Calculated properties

Formula, Space group, System, experimental value, Method, Remark, Result
KCuC2, P42/mmc, -, -, HSE06, -, electronic permittivity 3.24; refractive index 1.80; birefringence 0.255; reflectance below the gap 0.082; electronic polarisability 9.18 Å³ per formula unit
SrAgZn, Imm2, "(110) surface, ending in half a plane of Sr over Ag", -, r2SCAN, -, surface energy 0.78 J/m2
Rb2Li2PuO6, R-3m, -, -, r2SCAN, -, "electrons per atom (filled shells, O 2p) 4.7; band centre from the valence band top (filled shells, O 2p) -1.79 eV"
ferroelectric orthorhombic hafnium dioxide, -, W on the Hf site, -, HSE06, some electrons of W_Hf(-4) may be the host's own, metastable transition level above valence band (-4/-5) 5.84 eV; metastable transition level below conduction band (-4/-5) 0.24 eV
Ni6CoSi7, P4/mmm, -0.5% (100) biaxial strain, -, HSE06, -, computed band gap 0.00 eV
RhPd3Bi8(11-23) surface, R-3, -, -, r²SCAN+rVV10, -, surface energy 0.84 J/m2
GeF4 (tetrafluorogermane), I-43m, -, volume = 16.50 Å³/atom (diffraction), r²SCAN+D3(BJ), doubtful: two programs disagree under rVV10, volume 15.1 Å³/atom
YRhPdZn, F-43m, -, -, r²SCAN+D3(BJ), -, density of states within about 0.2 eV of the Fermi level 0.499 states/eV per atom; mean Fermi velocity 4.411 10⁵ m/s
Ba2Cu4BiSb3, P-4m2, -, -, r2SCAN, -, field gradient Vzz (Ba) 2.99 ×10²¹ V/m²; field gradient's asymmetry (Ba) 0.16; quadrupole coupling size (Ba) 17.0 MHz; highest NQR line (Ba) 8.55 MHz; field gradient Vzz (Bi) -73.8 ×10²¹ V/m²; field gradient's asymmetry (Bi) 0.00
Li3Co9O16, P1, -, -, r²SCAN+U, -, net moment 0.14 μB/atom
K2CuGeBr5, Cmc21, -, -, r²SCAN+rVV10, -, energy above hull 22 meV/atom; cohesive energy 3.09 eV/atom; density 3.97 g/cm³
RhAu6Zn12, R-3m, -, -, r2SCAN, -, states at the Fermi level per eV per atom of its element (Rh 4d) 0.30; states at the Fermi level per eV per atom of its element (Au 5d) 0.041; states at the Fermi level per eV per atom of its element (Zn 3d) 0.004
Hf3O3N2(010) surface, Cmcm, 2 O termination above 2 Hf, -, r2SCAN, -, outer atoms move out from slab middle (O) -0.04 Å
Ca2NiO4, I4/mmm, -, -, r²SCAN+U, -, interband ε2 (3 eV) 3.5; interband ε2 (5 eV) 2.1
Rb2AgPS4, P-1, -, -, r²SCAN+rVV10, -, hydrostatic bulk modulus 21.6 GPa
FrCuS, Cmcm, -, -, PBEsol, -, lowest optical phonon at the zone centre (negative if imaginary) 26.27 cm⁻¹; mean electronic relative permittivity 4.550; long-wavelength refractive index (mean over directions) 2.133
Sr3ZnN, R-3m, "Al substituting for Zn, 1 in 7", -, PET-OMat-S (machine-learned potential), -, substitution energy -0.01 eV
W2B (tungsten hemiboride), I4/mcm, -0.75% (110) biaxial strain, unstrained W2B (I4/mcm): volume = 12.26 Å³/atom (diffraction), PET-OMAD-S (machine-learned potential), -, volume 12.0 Å³/atom
Al5C3N, P63mc, neutral N vacancy, -, r2SCAN, -, change of the net moment by a vacancy 1 μB
C3S2 (tricarbon disulfide), Cmce, at 1 GPa, -, rVV10, -, lowest optical phonon at the zone centre (negative if imaginary) 33.72 cm⁻¹
C14H20ClIrN2S, P-1, -, -, r²SCAN+rVV10, -, computed least direct gap 2.16 eV; computed band gap with spin-orbit coupling 2.05 eV
FrMo2O6, Fd-3m, -, -, r2SCAN, -, Curie temperature 207 K; mean field temperature 306 K; Curie Weiss temperature 306 K; magnon bandwidth 449 meV
ZnGaON, Pca21, "Ga on Zn's site, in equilibrium with the phases into which the crystal would decompose", -, r²SCAN with HSE06 band edges, -, formation energy with Fermi level at valence band top (charge +1) -1.91 eV; formation energy with Fermi level at valence band top (charge 0) 0.74 eV
MgGa2GeN4(110) surface, I-42m, "N termination above 2 Ga, from the bulk band edges", -, HSE06, -, surface ionization energy 6.93 eV
Fm-3m Ir(111) on Fm-3m Al(111), -, -, -, r²SCAN+rVV10, -, work of separation 5.84 J/m²; shortest distance across 2.53 Å; contact potential 1.44 eV
KCaHgSb, P-43m, constrained to the KBaHgSb lattice, -, DD-r²SCANH, -, computed smallest direct gap 1.517 eV
CaSeO4 (calcium selenate), P21/c, -, -, r²SCAN+SOC, -, valence spin splitting 0.00 meV; valence spin splitting coefficient α 0.00 eV Å; conduction spin splitting 0.00 meV; conduction spin splitting coefficient α 0.00 eV Å
TiSn2V3(PO4)6, P1, -, -, r²SCAN+U, -, nearest neighbours (P–O) 1.51 Å; nearest neighbours (V–O) 1.85 Å; nearest neighbours (Ti–O) 1.92 Å; nearest neighbours (Sn–O) 2.21 Å
TiRhPtZn, I-4m2, -, -, r2SCAN, -, permittivity at 633 nm (ε1) 9.0; permittivity at 633 nm (ε2) 29
EuBi2O4I, P4/mmm, -, -, r2SCAN, -, log moment slope with log volume 0.06; hydrostatic bulk modulus 63.3 GPa
CuMnCrSe4, Imma, -, -, r2SCAN, "metallic, and in good metals electrons carry most of the heat", bulk over shear modulus 2.51; longitudinal sound speed 4.49 km/s; transverse sound speed 2.29 km/s; mean sound speed 2.57 km/s; Debye temperature 281 K; minimum lattice thermal conductivity 0.68 W/(m K)
CdGaON, Pca21, H interstitial defect, -, HSE06, -, transition level above valence band (+1/0) 1.63 eV; transition level below conduction band (+1/0) 0.02 eV